crystal, symmetry, case, method, electron work function [eV], experiment
Te, C2/m, "(100) surface, ending in half a plane of Te over Te and Te", r2SCAN+rVV10, 4.72, "Te (trigonal, P3121): work function = 4.69 eV (ceramic, ultraviolet photoelectron spectroscopy)"